| compound | space group | system | method | remark | result | experiment |
|---|---|---|---|---|---|---|
| Sn2STe3 | P-3m1 | - | r2SCAN+rVV10 | - | electronic density of states near the Fermi level (within about 0.4 eV) 0.498 states/eV per atom | - |
| Pd8GaAl2 | C2/m | - | r2SCAN | - | CIELAB lightness 81; CIE 1976 a* coordinate 0.00; CIELAB b* 4; CIELAB chroma 4 | - |
| C3H6KO7P | P2_12_12_1 | - | r2SCAN+rVV10 | - | volume 10.6 A^3/atom | volume 11.18 Å³/atom (297 K, diffraction) |
| K4Al2Nb11O20F | I4/mmm | - | HSE06 | - | computed min. direct gap 1.20 eV; computed band-gap energy (incl. SOC) 1.13 eV | - |
| MgCdS2 | P-4m2 | - | HSE06 | - | bulk modulus 59 GPa | - |
| Zr3Ir2Sn3 | P-62m | - | r2SCAN | - | Vzz(Zr) 9.75 ×10²¹ V/m²; Zr quadrupolar asymmetry parameter ηQ 0.24; magnitude of the Zr quadrupole coupling constant 41.5 MHz; highest Zr NQR frequency 12.3 MHz; Vzz(Sn) -11.2 ×10²¹ V/m²; Sn quadrupolar asymmetry parameter ηQ 0.15 | - |
| Pd2Al | I4/mmm | (001) surface | r2SCAN | - | work function Φ 4.73 eV | - |
| Ti4AgIn3 | I4/mmm | - | r2SCAN | - | bulk modulus 103 GPa | - |
| CaFeF4 | C2/c | - | r2SCAN+U | - | θCW 0.34 K | - |
| MgSn2O3 | Pnma | (001) surface, ending in Sn over O | r2SCAN | - | mean in-plane tensile surface stress 1.2 N/m | - |
| Zr2CoP2 | P6_3/mmc | - | r2SCAN | - | density of states at the Fermi energy 0.25 per eV per atom | - |
| Sc2Pt | Pnma | - | r2SCAN | - | C11 116 GPa; C12 71.6 GPa; C13 74.6 GPa; C22 149 GPa; C23 87.9 GPa; C33 153 GPa | - |
| Sc2CF2 | R-3m | at 300 K | r2SCAN+rVV10 | - | lattice thermal conductivity (kL) 21 W/m-K; lattice contribution to thermal conductivity in the isotopically pure limit 21 W/m-K; κL at 100 nm grain size 14 W/m-K; phononic thermal diffusivity 8.3 mm²/s; constant-volume heat capacity 2.56 MJ/(m³ K); Cv-weighted anharmonic phonon linewidth as % of frequency 1.2 | - |
| Bi2SeS2 | Immm | holes | HSE06 + spin-orbit coupling | - | (S²σ/τ)_max at room temperature subject to abs(S) ≥ 100 μV/K 11 ×10¹⁰ W/(m K² s) | - |
| tricalcium tungstate (Ca3WO6) | Fm-3m | - | HSE06@PBE | - | computed smallest direct gap 4.639 eV | - |
| In7Te10 | R32 | - | HSE06 | - | S (undoped, 900 K) -499 uV/K | - |
| Sr8La3Ru3O21 | P1 | - | r2SCAN | - | 2p-projected electron count per O site in the occupied bands 5.0; mean energy of the filled oxygen 2p states measured from the valence band edge -2.30 eV | - |
| TiV2Fe | Immm | - | r2SCAN | - | reflectivity (450 nm) 61 %; reflectivity (550 nm) 64 %; reflectivity (633 nm) 63 %; reflectivity (650 nm) 63 % | - |
| ReN3 | Pmmn | - | r2SCAN | - | volume 10.7 A^3/atom | - |
| WSb2O6 | P-1 | O vacancy, site 2i at 0.31 0.12 0.44 | r2SCAN with HSE06 band edges | further charges may be stable | E(2+/0) - E_VBM 1.98 eV; E_CBM - E(2+/0) 0.46 eV | - |
| As2SO6 | P2_12_12 | (001) surface, terminated by 2 O, with As2S beneath | r2SCAN+rVV10 | - | outward relaxation of surface O atoms relative to the slab center -0.06 Å | - |
| CdPb4Se5 | I4/mmm | - | rSCAN | - | volume 28.2 A^3/atom | - |
| ScPdGa2 | Pnma | - | r2SCAN | - | plasma energy ħω_p 3.68 eV; square root of the mean-square Fermi velocity 5.04 ×10⁵ m/s; product of electrical resistivity ρ and carrier mean free path λ 18.7 ×10⁻¹⁶ Ω m²; ωp,min 2.76 eV; ħω_p (max) 4.94 eV; best-axis ρλ 10.2 ×10⁻¹⁶ Ω m² | - |
| ScIrAg6 | Fm-3m | - | PBEsol | - | lowest zone-centre optic mode frequency (negative when imaginary) 57.41 1/cm; electron-phonon coupling parameter 0.351; electronic MFP λe (T = 300 K) 5.036 nm | - |
| NaAgCa2Br6 | R3 | - | r2SCAN+rVV10 | - | minimum Ag–Br interatomic distance 2.81 Å; minimum Na–Br interatomic distance 2.85 Å; minimum Ca–Br interatomic distance 2.86 Å | - |
| Sr2Pd3SnGe4 | P-4m2 | - | r2SCAN | - | unscreened Drude plasma energy 4.29 eV; minimum unscreened plasma energy over polarizations 2.88 eV; lowest plasmon energy 13.02 eV; plasmonic quality factor −ε1/ε2 at 633 nm 0.36; total solar absorptance of an opaque surface 41 %; luminous transmittance of a 10 nm thick film 34 % | - |
| MgZnTe2 | P3m1 | at 300 K | r2SCAN+rVV10 | - | 50% thermal conductivity accumulation frequency 36 1/cm; 90% thermal conductivity accumulation frequency 72 1/cm | - |
| Ba2Pd3Ga | Cmcm | - | r2SCAN | - | CIELAB lightness 75; CIE 1976 a* coordinate -2; CIELAB b* 6; CIELAB chroma 6 | - |
| indium monotelluride (InTe) | P-6m2 | - | r2SCAN and r2SCAN+rVV10 | - | largest component of the Pockels tensor 3.71 pm/V; maximum electro-optic figure of merit n³r 96.2 pm/V; max. EO figure of merit n³r/εr (εr parallel to the field) 8.19 pm/V | - |
| VSi2/Si(111) Schottky contact, with B segregation | - | - | r2SCAN | - | interfacial energy σ 1.88 J m⁻² | - |
| Ti2CoSi2 | P4/mbm | - | r2SCAN | - | C11 308 GPa; C12 124 GPa; C13 107 GPa; C33 299 GPa; C44 142 GPa; C66 152 GPa | - |
| NaCaHgAlS4 | Pc | (010) surface | PBEsol | - | specific surface energy 0.24 J m⁻² | - |